DFT results

Q: What does PBEsol give for MgGeN2 [R3m, No. 160] (-0.75% biaxial strain in the (0001) plane) (remark: doubtful)?
A: The computed band gap is 0.3 eV.
When MgGeN2 (Pna21) is measured, the band gap is 4.28 eV (film, optical transmittance).

Task: estimate the HSE06+D3 result for BiBr2F [Pmmn, No. 59].
Answer: computed band gap 3.0 eV